formula & space group & system & functional & volume per atom [Å³/atom] & observed \\
\hline
calcium yttrium lead hydride Ca$_{2}$YPbH$_{4}$ & P4/mmm, No. 123 & - & r2SCAN meta-GGA & 16.4 & - \\
rocksalt strontium sulfide & Fm-3m, No. 225 & - & DFT-LDA & 25.7 & volume = 27.27 Å³/atom (diffraction) \\
lutetium cobalt arsenide LuCo$_{4}$As$_{2}$ & P4$_{2}$/mnm, No. 136 & - & r2SCAN meta-GGA & 13.8 & - \\
tin disulfide (SnS$_{2}$) & P4$_{2}$/mnm, No. 136 & - & r2SCAN meta-GGA & 23.5 & - \\
rhombohedral Al4C3 & R-3m & - & r2SCAN meta-GGA & 11.4 & volume = 11.42 Å³/atom (diffraction) \\
lithium aluminum phosphide Li$_{3}$AlP$_{2}$ & I-42d, No. 122 & - & LAK & 16.2 & - \\
magnesium titanium boride Mg$_{3}$Ti$_{2}$B$_{10}$ & P6/mmm, No. 191 & - & r2SCAN meta-GGA & 9.1 & - \\
cubic Laves phase HfW$_{2}$ & - & - & PET-OMAD-S (machine-learned potential) & 17.9 & volume = 18.16 Å³/atom (diffraction) \\
calcium lanthanum germanide Ca$_{2}$La$_{3}$Ge$_{3}$ & P6$_{3}$/mcm, No. 193 & - & r2SCAN meta-GGA & 29.4 & - \\
hcp cadmium & P6$_{3}$/mmc, No. 194 & -0.8% uniaxial strain along [0001] & DFT (PBE) & 22.8 & unstrained Cd (P63/mmc): volume = 21.59 Å³/atom (diffraction) \\
AsGaPTl & R3m, No. 160 & - & PET-OMAD-S (machine-learned potential) & 24.9 & - \\
copper actinium oxide CuAc$_{2}$O$_{4}$ & I4/mmm, No. 139 & - & r2SCAN meta-GGA & 15.8 & - \\
BC$_{5}$La$_{4}$ & Cmmm, No. 65 & - & r2SCAN meta-GGA & 17.1 & - \\
Ba$_{2}$IP$_{7}$ & P2$_{1}$/m, No. 11 & - & r²SCAN+rVV10 & 26.5 & - \\
L12 GeNi$_{3}$ & - & +2.4% uniaxial strain along [111] & MACE-MPA-0 (machine-learned potential) & 11.6 & - \\
rubidium calcium selenide Rb$_{2}$Ca$_{9}$Se$_{9}$ & P4/nmm, No. 129 & - & r2SCAN meta-GGA & 34.0 & - \\
B32 LiZn & - & - & PET-OMat-S (machine-learned potential) & 14.6 & volume = 15.14 Å³/atom (diffraction) \\
C$_{2}$CuKO$_{6}$ & R-3, No. 148 & - & r2SCAN meta-GGA & 11.9 & - \\
cobalt niobium fluoride CoNbF$_{6}$ & P-1, No. 2 & - & r²SCAN+U & 13.8 & - \\
rubidium indium iodide RbInI$_{2}$ & P4/mmm, No. 123 & - & r²SCAN+rVV10 & 38.8 & - \\
barium iodate (Ba(IO$_{3}$)$_{2}$) & Cm, No. 8 & - & optB86b-vdW & 18.4 & - \\
Sr3HfTiO7 & I4mm & +2.4% biaxial strain in the (001) plane & r2SCAN meta-GGA & 14.3 & - \\
Sb$_{2}$SiZr$_{6}$ & P-62m, No. 189 & - & DFT (PBE) & 21.8 & - \\
γ-CuTi-type AgZr & - & - & RPBE & 20.9 & volume = 19.85 Å³/atom (diffraction) \\
B$_{4}$N$_{4}$Ti$_{5}$W$_{3}$ & Pmm2, No. 25 & - & r2SCAN meta-GGA & 10.0 & - \\
FeGeNiSiY & Imm2, No. 44 & - & r2SCAN meta-GGA & 15.7 & - \\
As$_{2}$K$_{2}$O$_{6}$Sn & R-3m, No. 166 & - & HSE06 hybrid DFT & 15.3 & - \\
cesium uranyl bromide (Cs$_{2}$UO$_{2}$Br$_{4}$) & P2$_{1}$/c, No. 14 & - & r2SCAN meta-GGA & 34.7 & volume = 33.03 Å³/atom (100 K, diffraction) \\
B$_{2}$O$_{5}$Pb$_{2}$ & C2/c, No. 15 & - & r2SCAN meta-GGA & 14.8 & - \\
bismuth iridium telluride BiIrTe & Pca2$_{1}$, No. 29 & - & rev-vdW-DF2 & 23.8 & - \\
Ag3TeI & Pc & - & r²SCAN+rVV10 & 26.1 & - \\
Na-Ga-Bi compound Na$_{3}$Ga$_{2}$Bi$_{3}$ & Cmcm, No. 63 & - & r²SCAN+rVV10 & 28.6 & - \\